We ran HSEsol on Cs$_2$SnI$_2$Br$_4$ (I4/mmm) and found that its calculated lowest direct bandgap is 1.70 eV, its calculated band-gap energy (incl. SOC) is 1.50 eV, its density ρ is 4.63 g/cc and its signed distance to the hull of all other phases (positive above) is 6 meV/atom. Experimentally, Cs2SnI2Br4 (alloy, Fm-3m) has a band gap of 1.63 eV (film, from diffuse reflectance spectra) and an optical gap of 1.63 eV (film, UV-vis-NIR absorption edge).